crystal, space group, case, method, remark, result, experimental value
Ta3NbC2, "P3m1, #156", -, PBEsol, -, mean atomic volume 13.7 A^3/atom, -
TaNbP2, P4/mmm, -, PBEsol, -, lowest optical phonon frequency at Γ (imaginary shown as negative) -125.6 cm^-1, -
In2AlIrS6, "R3, #146", -, r2SCANh, -, calculated minimum direct band gap 2.36 eV; calculated band gap with SOC 2.21 eV; density ρ 5.51 g cm⁻³; energy above the convex hull of competing phases 45 meV atom⁻¹, -
Ti, Fm-3m, -0.8% biaxial strain in the (111) plane, PBEsol, -, a 4.044 Å; density ρ 4.808 g cm⁻³; average nearest-neighbor distance 2.846 Å; d_min(Ti–first shell) 2.846 Å; maximum distance from Ti to its first-shell neighbors 2.873 Å; lattice strain perpendicular to the (111) planes 0.646 %, "Ti (fcc, Fm-3m): a = 4.116 Å (film, nanostructure, nanocrystalline, ECR plasma sputtered on NaCl, X-ray and electron diffraction); unstrained Ti (α, hexagonal, P63/mmc): density = 4.5 g/cm³"
GeBiSbTe4, P2/m, "sheet, 1 layer", rev-vdW-DF2, doubtful, cleaving energy 0.33 J m-2, -
α-sodium hydroxide, -, -, HSE06, -, calculated energy gap 4.81 eV, -
ferric titanate, "Cmc21, #36", +1.5% uniaxial strain along [100], PBE, -, mean atomic volume 11.7 A^3/atom, unstrained Fe2TiO5 (C2/c): volume = 10.43 Å³/atom (diffraction)
CsCl-type cesium hydride, -, "neutral Cs self-interstitial (Cs_i), 32-atom cell", PBE, -, calculated widest band gap in the vicinity of the Fermi level 2.560 eV; calculated gap between the highest occupied and lowest unoccupied levels 0.000 eV, CsH (Fm-3m): band gap = 4.4 eV (at zero pressure)
SnGe2Se2Te, "P3m1, #156", -, r2SCAN, -, calculated lowest direct band-gap energy E_dir 0.539 eV, -
rocksalt scandium monosulfide, -, -, PBEsol, -, DOS within ~0.2 eV of E_F 0.505 states/eV per atom; mean magnitude of the group velocity on the Fermi surface 7.534 10⁵ m/s; Drude plasma energy ħω_p averaged over directions 6.809 eV; orientation-averaged ρλ product 8.456 10⁻¹⁶ Ω m², -
NaTbS2, "R-3m, #166", "gap: HSE06, wavelength: 589, thickness: 500", PBE, 4f levels left out, calculated Kane energy E_P of the lowest direct interband transition 2.21 eV, -
Pa2OsAs, R-3m, -, r2SCAN, -, mean atomic volume 23.6 A^3/atom, -
Ni2CrO5, "I41/amd, #141", -, r2SCAN+U, -, maximum local magnetic moment 1.62 μB; magnetization 0.00 T; energy of the lowest non-ferromagnetic order relative to the ferromagnetic state -38 meV per magnetic atom, -
WMo2S6, "Cm, #8", "2D form, 2 layers", optB86b-vdW, -, calculated lowest direct band-gap energy E_dir 1.196 eV, -
lithium metagermanate, "Cmc21, #36", -, r2SCANh, -, mean atomic volume 10.5 A^3/atom, volume = 10.66 Å³/atom (diffraction)
InScN2, "P-4m2, #115", on the lattice of InGaN2, PBEsol, -, direction-averaged hole mass m_h (harmonic mean) 0.961 mₑ, -
cupric oxide(101), "P42/mmc, #131", 5.1 Å film, PBEsol, -, vacuum work function 5.27 eV, CuO (C2/c): work function = 5.34 eV (photoemission)
B1 lithium fluoride, -, -, PBE, -, ν (Hill average) 0.216; aggregate compressional wave velocity V_P 7.190 km/s; transverse wave speed c_T in a polycrystalline solid 4.327 km/s; θ_D^el 702.3 K, "Poisson's ratio = 0.225, longitudinal speed of sound = 7.2 km/s (298 K), transverse speed of sound = 4.308 km/s (rock salt, 298 K, adiabatic, Hill average from single-crystal constants, ultrasonic pulse), Debye temperature = 732 K (calorimetric, low-temperature limit)"
HgAl2Te4, P-42m, -, r2SCAN+rVV10, -, mean atomic volume 32.1 A^3/atom, -
B2 ruthenium aluminide, "Pm-3m, #221", -, revPBE, -, DOS within ~0.2 eV of E_F 0.820 states/eV per atom; mean magnitude of the group velocity on the Fermi surface 5.404 10⁵ m/s; Drude plasma energy ħω_p averaged over directions 7.593 eV; orientation-averaged ρλ product 5.705 10⁻¹⁶ Ω m², -
Sr3SnS4, "Pm-3m, #221", -, r2SCAN+rVV10, -, electron density-of-states effective mass 0.77 mₑ; smallest principal value of the conduction-band effective mass tensor 0.24 mₑ; electron effective mass in the heaviest direction 0.24 mₑ; energy separation to the next conduction band at the CBM 0.00 eV; hole density-of-states effective mass 0.07 mₑ; hole effective mass in the lightest direction 0.08 mₑ, -
cubic boron nitride(110), -, 9.0 Å film, PBEsol, -, calculated lowest direct band-gap energy E_dir 2.618 eV, "BN (hexagonal layered, P63/mmc): smallest direct gap = 6.36 eV (film, 300 K, photocurrent excitation spectroscopy)"
zinc-blende SiGe, F-43m, -, HSEsol, -, calculated energy gap 1.10 eV, "Si0.5Ge0.5 (alloy, amorphous): optical gap = 1.43 eV (film, hydrogenated a-Si,Ge:H, about 50 at.% Ge, magnetron sputtered, Tauc plot)"
PuAsSe, P4/nmm, -, HSE06, -, density ρ 9.55 g cm⁻³, -